compound, source, unit cell volume
"Ag3SbS3 (pyrargyrite, R3c, hexagonal axes, Z = 6)", measured, "924.8 Å³, or 22.02 Å³ per atom"
"Cu12Sb4S13 (tetrahedrite, I-43m, Z = 2)", measured, "1122 Å³, or 19.34 Å³ per atom"
"InPO4 (Cmcm, 24 atoms per cell, powder, X-ray diffraction)", measured, "289.6 Å³, or 12.07 Å³ per atom"
"BH12C2I3N2 (P21/m, Z = 2, 93 K, diffraction)", measured, "555.7 Å³, or 13.89 Å³ per atom"
"C5H6N (P21/c, Z = 4, 298 K, diffraction)", measured, "445.5 Å³, or 9.28 Å³ per atom"
"FeHg2C4Br2O4 (Fdd2, Z = 16, diffraction)", measured, "4377 Å³, or 21.04 Å³ per atom"
"Zn2SeCl2O3 (P21/c, 32 atoms per cell, 123 K, diffraction)", measured, "593.5 Å³, or 18.55 Å³ per atom"
"Cd3Al2Ge3O12 (garnet, Ia-3d, 160 atoms per cell, X-ray powder diffraction)", measured, "1758 Å³, or 10.98 Å³ per atom"
"Ca3FeRhO6 (R-3c, hexagonal axes, 66 atoms per cell, diffraction)", measured, "787.8 Å³, or 11.94 Å³ per atom"
"KLiS (P4/nmm, 6 atoms per cell, X-ray diffraction)", measured, "129.8 Å³, or 21.63 Å³ per atom"
"ThB12 (fcc, Fm-3m, 52 atoms per cell)", measured, "441.1 Å³, or 8.48 Å³ per atom"
"NbGe2 (hexagonal, P6222, 9 atoms per cell)", measured, "144.2 Å³, or 16.03 Å³ per atom"
"CsEuAsS3 (P21/c, 24 atoms per cell, 100 K, diffraction)", measured, "671.4 Å³, or 27.98 Å³ per atom"
"Bi4RuI2 (I4/m, 28 atoms per cell)", measured, "938.7 Å³, or 33.52 Å³ per atom"
"AgZn (β', CsCl type, Pm-3m, Z = 1, 298 K)", measured, "31.55 Å³, or 15.78 Å³ per atom"
"Ru2B3 (hexagonal, P63/mmc, 10 atoms per cell)", measured, "93.62 Å³, or 9.36 Å³ per atom"
"Ba2V3O9 (P21, Z = 2, diffraction)", measured, "411.5 Å³, or 14.70 Å³ per atom"
"SrNi10P6 (Cmce, Z = 4, diffraction)", measured, "913.2 Å³, or 13.43 Å³ per atom"
"U2Co21B6 (Fm-3m, 116 atoms per cell, diffraction)", measured, "1183 Å³, or 10.19 Å³ per atom"
"Nd2O2S (P-3m1, 5 atoms per cell, powder, XRD pattern fitting)", measured, "90.78 Å³, or 18.16 Å³ per atom"
"RbCdF3 (Pm-3m, Z = 1)", measured, "85.07 Å³, or 17.01 Å³ per atom"
"TbMn6Sn6 (P6/mmm, 13 atoms per cell, diffraction)", measured, "239 Å³, or 18.38 Å³ per atom"
"Re (hexagonal close-packed, P63/mmc, 2 atoms per cell)", measured, "29.34 Å³, or 14.67 Å³ per atom"
"CsO2 (I4/mmm, Z = 2)", measured, "144.2 Å³, or 24.03 Å³ per atom"